## Ni2Rh2GeSi in Pmc21, #26
r2SCAN results
resistivity times mean free path along worst axis: 21.5 ×10⁻¹⁶ Ω m²

## MgAgIn14 in P4/mmm
r2SCAN results
states at the Fermi level per eV per atom of its element (Ag 4d): 0.043
states at the Fermi level per eV per atom of its element (In 5s): 0.12
states at the Fermi level per eV per atom of its element (In 5p): 0.25

## MgAlGe in Pnma, #62
r2SCAN results
energy of formation: -0.1 eV per atom

## CeCrF5 in C2/c, #15
r2SCAN+U results
field gradient Vzz (Cr): -5.06 ×10²¹ V/m²
field gradient's asymmetry (Cr): 0.16
quadrupole coupling size (Cr): 18.4 MHz
highest NQR line (Cr): 9.22 MHz

## MnAuO3 in P21/m
r2SCAN+U results
mean phonon frequency (Mn): 275 cm-1
mean phonon frequency (Au): 160 cm-1
mean phonon frequency (O): 475 cm-1

## Sc4RhAgGa2 in R-3m
r2SCAN results
field gradient Vzz (Rh): 2.46 ×10²¹ V/m²
field gradient's asymmetry (Rh): 0.00
field gradient Vzz (Ag): -1.81 ×10²¹ V/m²
field gradient's asymmetry (Ag): 0.00
field gradient Vzz (Ga): 1.18 ×10²¹ V/m²
field gradient's asymmetry (Ga): 0.00

## Cu4ZnAl5 in P-3m1
r2SCAN results
bulk modulus: 118 GPa

## Cs2NaBiCl6 in Fm-3m, #225
PBE+D3 results
lattice constant a: 10.872 Å
observed: a = 10.843 Å (298 K, diffraction)